Computed values

HSE06 hybrid DFT run on KCuH2 (C2/c) finished: theoretical least direct gap = 2.75 eV
HSE06 hybrid DFT run on IrBi4TeI (C2/m) finished: theoretical least direct gap = 0.40 eV
r2SCAN meta-GGA run on alpha-ZnCl2 finished: theoretical least direct gap = 4.73 eV
r2SCAN meta-GGA run on TlPbVO4 (Ama2) finished: theoretical least direct gap = 3.13 eV
HSE06 hybrid DFT run on Na2ZrO3 (C2/m) finished: theoretical least direct gap = 6.14 eV
HSE06 hybrid DFT run on strontium titanium nitride SrTiN2 (I-42d) finished: theoretical least direct gap = 3.63 eV; vs expt.: SrTiN2 (P4/nmm): band gap 1.63 eV (polycrystal, optical absorption edge)
r2SCAN meta-GGA run on CdZnSi2O6 (P21/c) finished: theoretical least direct gap = 3.43 eV
HSE06 hybrid DFT run on GeTe (Cmc2_1) finished: theoretical least direct gap = 0.86 eV